Compound  Space group  System  Functional  Remark  Result  expt.
I4/mcm W₅Si₃(110) on a Fddd Sc₂Te₃(001) substrate  -  -  r2SCAN+rVV10  this method failed a lab check: work of separation  work of separation 1.38 J/m^2  -
SrAl2Ge2O8  P-3  electrons  r2SCAN with spin–orbit coupling  -  300 K Seebeck coefficient when doped to 1e+18 carriers per cubic centimeter -390 μV/K; 300 K Seebeck coefficient when doped to 1e+19 carriers per cubic centimeter -201 μV/K; 300 K Seebeck coefficient when doped to 1e+20 carriers per cubic centimeter -62 μV/K  -
MoTcSi  Pnma  -  DFT (r2SCAN)  -  volumetric mass density 8.60 g/cm3; energy relative to competing phases 160 meV/atom; cohesive energy per atom 5.76 eV per atom; DOS(EF) 0.73 per eV per atom  -
Cu₃Ta₇O₁₉  P6₃/m  -  DFT (r2SCAN)  -  energy spacing of the two uppermost valence bands 0.00 eV  -
TaGe₂  P6₂22  (101̄0) surface, Ta-terminated, with 2 Ge beneath  DFT (r2SCAN)  -  electron work function 3.94 eV  -
Lu₆Ge₄O₁₇  P2/c  (102̄) surface, O-terminated, with half a layer of O and Lu beneath, from the bulk band edges  hybrid DFT (HSE06)  -  CBM depth below vacuum 2.43 eV  -
Fm3̄m TiN(100) on a P4̄2m AgIn₅Se₈(001) substrate  -  -  r2SCAN+rVV10  -  shortest nearest-neighbor distance across the interface 2.45 Å; interface dipole -1.65 eV  -
LaPtAsO₆  P312  -  DFT-LDA  -  ΔEf -2.04 eV per atom  -
AlGeTe₃  P3̄1m  -  hybrid DFT (HSE06)  -  calculated Eg^dir 1.79 eV; calculated SOC-corrected band gap 1.47 eV  -
La₄SiBr₆  Pbam  -  r2SCAN+rVV10  -  occupation n_4p per Br atom 5.3; mean energy of the filled bromine 4p states measured from the Fermi level -4.87 eV  -
ZnCoO(PO₄)  P1̄  -  r2SCAN+U  -  energy offset ΔE to the next same-spin valence band 0.05 eV  -
M'-type YTaO₄  -  structure relaxed at the r²SCAN level  r2SCAN0  -  calculated band gap 6.81 eV  optical gap = 5.1 eV (at an unstated temperature, from absorption and luminescence, on a powder)
Mo₄Cr₅  I4/mmm  spin-restricted  DFT (r2SCAN)  -  calculated band gap 0.00 eV  -
C₃H₉NOSi  P2₁/c  -  r2SCAN+rVV10  -  hull distance 436 meV/atom; cohesive energy per atom 3.95 eV per atom; volumetric mass density 1.23 g/cm3  -
In2AlBN4  I-4  -1% uniaxial strain along [110]  PBEsol on HSE06 bands with spin–orbit coupling  -  one-third of the trace of the electron mobility tensor at 300 K 578.6 cm2/V·s; longitudinal electron mobility (parallel to stress, 300 K) 611.1 cm2/V·s; μn (⊥ stress, avg., 300 K) 562.3 cm2/V·s; direction-averaged hole drift mobility at 300 K 39.97 cm2/V·s; μh along the stress axis at 300 K 42.39 cm2/V·s; 300 K mobility of holes averaged over directions perpendicular to the stress 38.76 cm2/V·s  -
ZrPd₇Sb₂  I4/mmm  -  DFT (r2SCAN)  -  CIELAB lightness 82; CIELAB a* -3; b* coordinate in CIELAB colour space 2; CIELAB chroma C* 4  -
cubic double perovskite Ba₂GdNbO₆  -  -  r2SCAN with spin–orbit coupling  -  orbital magnetic moment of gadolinium with spins along the a axis 0.012 Bohr magnetons  -
Ca₆Ga₂N  Fm3̄m  -  DFT (r2SCAN)  -  absorptive part of the interband relative permittivity at 0.5 eV 11; absorptive part of the interband relative permittivity at 0.75 eV 3.8; absorptive part of the interband relative permittivity at 1 eV 2.2; absorptive part of the interband relative permittivity at 1.25 eV 2.8; absorptive part of the interband relative permittivity at 1.5 eV 6.8; absorptive part of the interband relative permittivity at 2 eV 15  -
MnCo₄Al₃  Im3̄m  -  DFT (r2SCAN)  -  shear modulus G 113 GPa; elastic modulus 282 GPa  -
MnAuSn  F4̄3m  -  DFT (r2SCAN)  -  occupation n_5p per Sn atom 3.2; mean energy of the filled tin 5p states measured from the Fermi level -3.10 eV  -
La12GeSi5  Immm  -  DFT (r2SCAN)  -  ΔEf -0.58 eV per atom  -
TbCo₂B₂  I4/mmm  -  DFT (r2SCAN)  -  absorptive part of the interband relative permittivity at 3 eV 8.8; absorptive part of the interband relative permittivity at 5 eV 8.1  -
ScNb₂O₆  P2₁/c  (111̄) surface  DFT (r2SCAN)  -  specific surface energy 0.73 J/m^2  -
Ra₂BiIrO₆  Fm3̄m  -  DFT (r2SCAN)  -  calculated band gap 0.00 eV  -
Lu4AuCu2Ga  R-3m  -  DFT-LDA  doubtful: it includes the strain energy of another functional's geometry  ΔEf -0.48 eV per atom  -
tetragonal InTe  I4/mcm  hole transport  r2SCAN with spin–orbit coupling  The undoped crystal's own electrons and holes change the coefficient by 10 μV/K or more up to 10¹⁹ per cm³ at 300 K, up to 10²⁰ at 600 K and up to 10²⁰ at 900 K, and the second set's often at heavier doping and lower temperature too. Those values, of which some even have their sign reversed, hang on the overlap, and on giving electrons and holes the same relaxation time. r2SCAN can close a real gap. HSE06 gives these bands a gap of 0.15 eV  maximum S²σ/τ at 300 K 2.4 ×10¹⁰ W/(m K² s); maximum S²σ/τ at 600 K 5.7 ×10¹⁰ W/(m K² s); maximum S²σ/τ at 900 K 9.1 ×10¹⁰ W/(m K² s)  -
Cu₂CdSiS₄  I4̄2m  (103) surface, Cu-terminated, with S beneath, from the bulk band edges  hybrid DFT (HSE06)  -  CBM depth below vacuum 3.69 eV  -
YScIn  I4mm  -  DFT (r2SCAN)  -  ΔEf -0.40 eV per atom  -
K₂CaCdAs₂  P4̄m2  -  r2SCAN+rVV10  -  volume per atom 29.1 Å³ per atom  -
FeAl₃Si₂  I4cm  -  DFT (r2SCAN)  -  NN Fe–Al separation 2.30 Å; NN Fe–Si separation 2.49 Å  -
Pb₂HfSnO₆  Fm3̄m  -  GW (G0W0@HSE06)  -  calculated lowest direct bandgap 3.470 eV  -
NiP  Pbca  -  r2SCAN with spin–orbit coupling  The undoped crystal's own electrons and holes change the coefficient by 10 μV/K or more up to 10²¹ per cm³ at 300 K, up to 10²¹ at 600 K and up to 10²¹ at 900 K, and the second set's often at heavier doping and lower temperature too. Those values, of which some even have their sign reversed, hang on the overlap, and on giving electrons and holes the same relaxation time. r2SCAN can close a real gap. HSE06 gives these bands no gap  Seebeck coefficient Sa of the undoped material at 300 K -21 μV/K; Seebeck coefficient Sa of the undoped material at 600 K -39 μV/K; Seebeck coefficient Sa of the undoped material at 900 K -53 μV/K; Seebeck tensor component Sbb at 300 K without doping -1 μV/K; Seebeck tensor component Sbb at 600 K without doping 2 μV/K; Seebeck tensor component Sbb at 900 K without doping 8 μV/K  -